Calculations on tetragonal LuFe2Si2 (I4/mmm) (wavelength: 633, thickness: 10) with GGA-PBEsol yield a minimum principal-axis plasma energy ħω_p,min of 3.29 eV, an intermediate-to-maximum principal plasma frequency ratio of 0.72, a power reflection coefficient at 633 nm of 47 %, a plasmonic figure of merit −ε′/ε″ at 633 nm of 0.00, a CIE 1976 lightness (L*) of 72 and a colour coordinate a* of 2.
Calculations on tetragonal Zn2AlSbN4 (I-4) with HSE yield a calculated smallest direct gap of 2.39 eV.
With GGA-PBEsol, we obtain for rhombohedral WVC2 (R3m) a D(E) averaged from about 0.2 eV below to about 0.2 eV above E_F of 0.596 states/eV per atom, a mean magnitude of the group velocity on the Fermi surface of 3.951 10⁵ m/s, a G_VRH of 55.75 GPa, a Hill-averaged Young's modulus of 155.3 GPa, an elastic modulus C11 of 309.9 GPa and an elastic modulus C12 of 201.2 GPa.
With r²SCAN, we obtain for CaTaSiO5 (C2/c) a calculated band gap E_g of 0.24 eV.
With r²SCAN, we obtain for Ba3FeO5 (I422) a D_calc of 5.82 g/cc, a ΔE vs. competing phases of -13 meV/atom and a cohesive energy of 5.30 eV per atom.
Calculations on cubic CsK2Sb (under an applied pressure of 6 GPa) with PET-OMat-S+D3(BJ) (machine-learned potential) yield a Tr(κ_L)/3 at 300 K of 1.662 W/m·K and a mean κ_lat of the monoisotopic crystal at T = 300 K of 1.671 W/m·K.
Calculations on LiGaS2 (Pna21) with DD-r²SCANH with spin-orbit coupling yield an excess of the smallest direct bandgap over the fundamental bandgap at the DD-r2SCANH level of 0.00 eV.
With r²SCAN, we obtain for orthorhombic KBF4 a D_calc of 2.60 g/cc, a ΔE vs. competing phases of -279 meV/atom and a cohesive energy of 5.01 eV per atom. Measurements on KBF4 (Pnma) find a density of 2.498 g/cm³ (orthorhombic, 293 K).
Calculations on trigonal Ba3Pt2Zn2As4 (P-3m1) with r²SCAN+rVV10 yield a mean atomic volume of 24.8 Å³ per atom.
Calculations on rhombohedral ordered In0.5Ga0.5Te (R3m) with r²SCAN yield an electron effective mass of 0.24 m0.
With GGA-PBE, we obtain for rhombohedral Fe12As5 (R32) a magnetic moment of 1.37 μ_B/atom.
With r²SCAN+rVV10, we obtain for rhombohedral Li4AgCl5 (R-3m) an average effective mass of the heavier carrier of 5.71 m0 and a heavier-to-lighter carrier mean effective mass ratio of 6.54.
With r²SCAN, we obtain for BaTe (F-43m) a D_calc of 3.67 g/cc, a ΔE vs. competing phases of 329 meV/atom and a cohesive energy of 3.94 eV per atom. Experiment gives BaTe (Fm-3m) a density of 5.13 g/cm³ (298 K) and a cohesive energy of 707 kJ/mol, or 3.66 eV per atom (heats of formation).
Calculations on tetragonal NaTlSe2 (I4/mcm) with HSE06+D3 yield a calculated band gap E_g of 1.60 eV.
Calculations on tetragonal ScAl2N3 (I-4m2) with GGA-PBEsol yield a D_calc of 3.342 g/cc, an avg. NN distance r_NN of 1.942 Å, an a of 3.200 Å, a cell length c of 13.68 Å and an average of the 4 shortest interatomic distances from the Sc site of 2.065 Å.
Calculations on rocksalt BaO (under an applied pressure of 1.5 GPa) with PET-OMAD-S (machine-learned potential) yield a G_VRH of 39.19 GPa, a Hill-averaged Young's modulus of 100.7 GPa, an elastic modulus C11 of 145.4 GPa, an elastic modulus C12 of 44.34 GPa, an elastic modulus C44 of 33.02 GPa and a VRH Poisson's ratio of 0.285. In experiments on BaO (Fm-3m) at ambient pressure, the C11 is 126.1 GPa (experimental value quoted from Madelung's handbook), the C12 is 48.1 GPa (single crystal, 293 K, ultrasonic), the C44 is 34 GPa (single crystal, single-crystal ultrasonics) and the Poisson's ratio is 0.297 (isotropic average of measured elastic constants). In experiments on BaO (rock salt, Fm-3m) at ambient pressure, the shear modulus is 35.37 GPa (298 K, adiabatic, Hill average of single-crystal constants, ultrasonic pulse).